Computed values

crystal	space group	system	functional	remark	result	observed
aluminum sulfide (Al2S3)	C2/m	-	r2SCAN+D3(BJ)	-	unit-cell edge length a 13.34 Å; length of lattice vector b 3.679 Å; c 9.189 Å; theoretical density 2.237 g/cc; mean nearest-neighbor separation 2.216 Å; interaxial angle β in the conventional cell 98.50 °	Al2S3 (wurtzite): density 2.55 g/cm³
orthorhombic Ta3N5	-	-	r2SCANh	-	unit-cell edge length a 3.863 Å; length of lattice vector b 10.246 Å; c 10.281 Å	a = 3.886, b = 10.212, c = 10.262 Å (diffraction, on the paper's own axes)
intermetallic Ag3In	I4/mmm	Ga(In), x_Ga = 12.5%	r2SCAN	doubtful: the k-mesh, or the interpolation on it, may be too coarse	unit-cell edge length a 4.145 Å; c 8.469 Å	-
HgZn2SeTe2	P1	-	r2SCAN	-	unit-cell edge length a 4.323 Å; length of lattice vector b 7.531 Å; c 11.43 Å	-